First-principles data

crystal & space group & case & functional & result & expt. \\
\hline
cubic Al3 As4 Sb1 & P$\bar{4}$3m & - & PET-MAD-S 1.6 (machine-learned potential) & volume 25.3 Å3/atom & - \\
6H-SiC & P63mc & +2.4% biaxial strain in the (11-20) plane, other dimensions held & DFT (LDA) & theoretical band gap 1.78 eV & unstrained SiC (α (mainly 6H), P63mc): band gap 2.86 eV (298 K) \\
cubic LiCaAl$_{6}$ intermetallic & Fm$\bar{3}$m & - & DFT-r2SCAN & volume 18.0 Å3/atom & - \\
β-Si3N4 & P63/m & (0001) surface, 7.3 Å film & DFT-PBEsol & surface EA 3.93 eV & Si3N4 (amorphous): surface electron affinity 2.1 eV \\
Ruddlesden-Popper distrontium titanate & I4/mmm & -1% biaxial strain parallel to (001) & DFT-PBEsol & lowest Γ-point phonon frequency excluding acoustic modes (imaginary reported as negative) 119.0 1/cm; directionally averaged lattice thermal conductivity κ$_{L}$ at 300 K 6.101 W/mK; lattice thermal conductivity perpendicular to the c axis at 300 K 6.722 W/mK; lattice thermal conductivity in the c direction at 300 K 4.857 W/mK; average lattice thermal conductivity of the isotopically pure crystal at 300 K 6.123 W/mK & Sr2TiO4 (I4/mmm): thermal conductivity 2.9 W/(m K) (film, 200 nm, along c, 295 K, time-domain thermoreflectance) \\
cubic Ac$_{2}$MnTcO$_{6}$ (actinium manganese technetium oxide) & Fm$\bar{3}$m & - & r2SCAN+U & maximum local moment m$_{max}$ 4.06 μB; spontaneous magnetization 0.17 T; magnetic energy difference ΔE = E$_{other}$ − E$_{FM}$ (lowest-energy other order) -61.8 meV per magnetic atom & - \\
monoclinic strontium thiocyanate & C2/m & - & DFT-HSE06 & theoretical band gap 4.38 eV & - \\
Na3Sn2NbN4 & P-3m1 & - & DFT-r2SCAN & magnetic moment 0.00 Bohr magnetons per atom & - \\